First-principles data

rhombohedral TaTiGe2 in R-3m by GGA-PBE → K0 129 GPa
TiAl3-type Ga3Ta by r2SCAN meta-GGA → ρ0λ along c 37.29 10⁻¹⁶ Ω m²
Bi2VO5 in Cmc21 by r2SCAN+U+rVV10 → calculated direct gap Eg^dir 1.02 eV
orthorhombic ordered Hg0.25Zn0.75 in Pnma by r2SCAN meta-GGA → net magnetic moment μ 0.00 μB per atom
Ta2CuAl5 in P4/mmm by r2SCAN+D3(BJ) → ΔEf -0.23 eV per atom
tetragonal HfCaLi2F8 in I-4 by r2SCAN meta-GGA → net magnetic moment μ 0.00 μB per atom
triclinic VBiO4 in P-1, 5 GPa by MACE-MPA-0 (machine-learned potential) → volume 12.3 A^3/atom [experiment: VBiO4 (Pbcn) at ambient pressure: volume = 13.51 Å³/atom (diffraction)]
Mg2Ir5AlB2 in P4/mbm by r2SCAN meta-GGA → ρ 13.66 g/cm³, ΔE vs. competing phases -55 meV per atom, atomisation energy per atom 6.17 eV per atom, total DOS at the Fermi energy 0.25 per eV per atom
tetragonal LaC2 by r2SCAN+rVV10 → D(E) averaged from about 0.2 eV below to about 0.2 eV above EF 0.318 states/eV per atom, average electron speed at the Fermi level 7.631 10⁵ m/s
cubic PtCaSr in F-43m, wavelength: 633, thickness: 10 by GGA-PBEsol → difference in reflectivity between polarization directions at a wavelength of 633 nm 0 points, mean absorption cross section per unit volume of a small sphere in water at wavelengths from 400 to 700 nm 37.9 μm² per μm³, mean absorption cross section per unit volume of a small sphere in water at wavelengths from 700 to 1350 nm 5.1 μm² per μm³, avg. imaginary dielectric constant from band-to-band transitions (800–2500 nm) 29.1
scheelite-type WSrO4, uniaxial ε_[001] = +3.6%, ε⊥ = 0 by GGA-PBEsol (remark: without LO-TO splitting) → highest-frequency Γ mode without LO–TO splitting 907 cm^-1 [experiment: unstrained WSrO4 (I41/a): highest zone-centre phonon = 921 cm⁻¹ (room-temperature Raman scattering)]
cubic RbF in Fm-3m, cell parameters taken from CsF by GGA-PBEsol → calculated Eg (direct) 4.974 eV [experiment: unstrained RbF (rocksalt, Fm-3m): band gap = 10.5 eV (80 K, direct, Γ15(3/2)-Γ1 interband threshold, optical absorption)]
monoclinic ReWNa2O6 in P21/c by r2SCAN+rVV10 → ΔEf -2.13 eV per atom
Si: silicon with 2 N, 1 Si and 1 H added, in charge state +1, structure db4aa7 by r2SCAN meta-GGA → energy relative to the starting structure -1.24 eV
wurtzite ZnSe by GGA-PBEsol → lowest ω_opt(Γ) (< 0 if imaginary) 53.27 cm^-1, mean phonon thermal conductivity κph at a temperature of 300 K 16.17 W/(m K), phonon thermal conductivity perpendicular to the c-axis at 300 K 15.84 W/(m K), κL,c(300 K) 16.83 W/(m K), isotropic average of the lattice thermal conductivity tensor at 300 K in the absence of isotopic disorder 16.89 W/(m K) [experiment: ZnSe (F-43m): thermal conductivity = 18 W/(m K) (polycrystal, CVD), thermal conductivity = 19 W/(m K) (300 K)]
BP, atomically thin sheet by GGA-PBEsol → lowest ω_opt(Γ) (< 0 if imaginary) 301.3 cm^-1
trigonal ZrSiC2 in P3m1, uniaxial strain ε = +2.4% along [11-20] by HSE06@PBE → calculated band gap Eg 1.72 eV
cubic RuCrTa2 in Fm-3m by phonons alone in PBEsol, at 300 K → electron mean free path λ (300 K) 27.2 nm
cubic Hg2DyPm in Fm-3m by PBEsol, Reuss's bound at 300 K → BR (300 K, PBEsol) 67 GPa
hexagonal La2O2S in P-3m1 by GGA-PBE → hole eff. mass (directional harmonic avg.) 1.621 m_0
CuI in P4/nmm, (001) surface by HSE06, with the vacuum from r2SCAN+rVV10 → surface ionization energy (HSE06) 5.35 eV, HSE06 electron affinity of the most stable surface 2.49 eV [experiment: CuI (F-43m): surface ionisation energy = 6 eV (photoemission threshold), surface electron affinity = 3 eV]
BaNb4O5F in P4/mmm by linear response in r2SCAN → e-ph coupling parameter λ from the r²SCAN meta-GGA 0.30
FeOCl-type TiOCl by GGA-PBE → volume 18.8 A^3/atom [experiment: volume = 17.06 Å³/atom (diffraction)]
cubic Sb2O5 in F-43m by r2SCAN meta-GGA → ρ 4.69 g/cm³, ΔE vs. competing phases 335 meV per atom, atomisation energy per atom 3.84 eV per atom [experiment: Sb2O5 (C2/c): density = 6.7 g/cm³; Sb2O5 (cubic): cohesive energy = 4.0952 eV per atom (0 K)]
hexagonal RuTiGe in P-62m by r2SCAN meta-GGA → K0 201 GPa
cubic Al3BAs4 in P-43m by GGA-PBEsol → volume 20.4 A^3/atom
LiSrHTe in P3m1 by GGA-PBE → ρ 4.32 g/cm³, ΔE vs. competing phases 49 meV per atom, atomisation energy per atom 3.01 eV per atom
trigonal Ti3FeS6 in P-31c by r2SCAN meta-GGA → ρ 3.70 g/cm³, ΔE vs. competing phases -7 meV per atom, atomisation energy per atom 5.04 eV per atom
trigonal MoWTaP3 in P3m1 by PET-OMat-S (machine-learned potential) → lowest ω_opt(Γ) (< 0 if imaginary) 120.4 cm^-1
NbCrSi in P-62m by r2SCAN meta-GGA → ΔEf -0.46 eV per atom
hexagonal AlCu3Li2 in P-62m by r2SCAN meta-GGA → volume 12.5 A^3/atom
ScHfN2 in P63/mmc by r2SCAN meta-GGA → ΔEf -2.04 eV per atom